Calculated properties

When electrons in BeMgTe2 (I-42d) is calculated with r2SCAN + SOC, the Seebeck coefficient at 900 K (doping 1e+18 per cm³) is -541 μV/K, the Seebeck coefficient at 900 K (doping 1e+19 per cm³) is -346 μV/K and the Seebeck coefficient at 900 K (doping 1e+20 per cm³) is -182 μV/K.
When a Cd(0001) (P6_3/mmc)/Cu(111) (Fm-3m) junction is calculated with r2SCAN+rVV10, the work of separation is 1.95 J/m², the shortest distance across is 2.67 Å and the contact potential is -1.03 eV.
When AtBr2Tl3 (Immm) is calculated with r2SCAN+rVV10, the mean electron effective mass is 0.31 electron masses.
We ran MACE-MPA-0 (machine-learned potential) on As4CdSn2Zn (I-4) (at 1.5 GPa) and found that its lowest optical phonon at the zone centre (negative if imaginary) is 43.21 cm⁻¹.
When Li3LaGa2 (C2/m) is calculated with DFT (r2SCAN), the density is 4.17 g/cm³, the energy above competing phases is 32 meV/atom, the cohesive energy is 2.77 eV/atom and the states at Fermi level is 0.47 per eV per atom.
When the 193Ir Mössbauer spectrum of BCu2Ir3Mg3 (P-62m) is calculated with DFT (r2SCAN), the isomer shift against Ir metal (Ir) is -0.23 mm/s.
When a (110) film of AgAu2Nb (thickness ≈ 8 Å) is calculated with DFT-PBEsol, the calculated band gap is 0.00 eV.
We ran DFT (r2SCAN) on Hg3O6V2 (C2/m) and found that its net magnetic moment is 0.00 μB per atom.
When Cr2AlC MAX phase (P63/mmc) is calculated with DFT (r2SCAN), the compliances at 0 K (S11 + S12) is 2.84 1/TPa, the compliances at 0 K (S13) is -0.64 1/TPa and the compliances at 0 K (S33) is 3.32 1/TPa.
When F4GdLi (I4_1/a) is calculated with optB86b-vdW, the elastic constant C33 is 153 GPa, the elastic constant C44 is 36.2 GPa and the elastic constant C66 is 23.3 GPa.
We ran DFT (r2SCAN) on a (111)-oriented fluorite-type BaF2 surface (outermost layer F, subsurface Ba) and found that its surface energy is 0.35 J/m². In the lab, it shows a surface energy of 0.28 J/m² (single crystal, (111) face, low temperature, cleavage).
When As2Be3Cd12Se13 (P1) (closely spaced dopants) is calculated with hybrid DFT (HSE06) (remark: doubtful: it includes the strain energy of another functional's geometry), the interaction energy of the pair (negative for attraction) is -1.266 eV.
We ran vdW-DF-cx on CaMgSi (P4/nmm) and found that its volume is 23.0 Å³ per atom. In experiments on CaMgSi (Pnma), the volume is 22.93 Å³/atom (296 K, diffraction).
When BiHoRb2Se4 (P2/m) is calculated with r2SCAN+rVV10 shifted to the HSE06 gap, the refractive index at long wavelengths is 2.58, the electronic permittivity is 6.67, the refractive index at 589 nm is 2.85, the birefringence at long wavelengths is 0.220, the birefringence at 589 nm is 0.341 and the onset of direct absorption at 1 per μm is 2.73 eV.
When Mg3NbN3F (Pm-3m) is calculated with DFT (r2SCAN), the width of the clear window above the lowest plasmon is 1.38 eV, the width of the hyperbolic range of photon energy is 0.00 eV, the chroma C* is 28, the lightness L* is 28, the redness a* is 22 and the yellowness b* is -17.
When CaGeZn (P-6m2) is calculated with DFT (r2SCAN), the absorption of a small sphere in water (400 to 700 nm) is 14 μm²/μm³ and the absorption of a small sphere in water (700 to 1350 nm) is 4.2 μm²/μm³.
We ran PET-OMat-S (machine-learned potential) on a (110)-oriented AgCaSr surface (I4mm) (slab thickness = 10.7 Å) and found that its surface energy is 0.37 J/m².
When Sr3Sc2Ge3O12 (Ia-3d) is calculated with DFT (r2SCAN), the shear modulus is 70 GPa and the Young's modulus is 177 GPa.
When Pr6Mg23C (Fm-3m) is calculated with DFT (r2SCAN), the interband ε2 (3 eV) is 9.2 and the interband ε2 (5 eV) is 2.7.
When MgSc5Zn3 (P6_3/mcm) is calculated with DFT (r2SCAN), the colour CIELAB (L*) is 72, the colour CIELAB (a*) is 2, the colour CIELAB (b*) is -4 and the colour CIELAB (C*) is 4.
We ran DFT (r2SCAN) on BaMg3N4Ti (Cm) (at a temperature of 300 K) and found that its median free path (heat carriers) is 28 nm, its median speed (heat carriers) is 3.1 km/s and its median lifetime (heat carriers) is 11 ps.
When Mo3Nb4V2 (P-3m1) is calculated with DFT-PBEsol, the lowest optical phonon at the zone centre (negative if imaginary) is 118.2 cm⁻¹, the resistivity from phonons at 300 K (in the basal plane) is 13.33 μΩ cm, the resistivity from phonons at 300 K (along c) is 14.95 μΩ cm, the electron-phonon coupling constant λ is 0.541 and the electrons' mean free path at 300 K is 5.319 nm.
When AsAuO4 (I-4) is calculated with DFT (r2SCAN), the elastic constant (C11) is 193 GPa, the elastic constant (C12) is -35.0 GPa, the elastic constant (C13) is 42.6 GPa, the elastic constant (C33) is 61.0 GPa, the elastic constant (C44) is 31.1 GPa and the elastic constant (C66) is 27.7 GPa.
We ran DFT (r2SCAN) on Hf6AuSn (Pm-3) and found that its electrons per atom (filled shells, Sn 5p) is 3.0 and its band centre from the Fermi level (filled shells, Sn 5p) is -3.28 eV.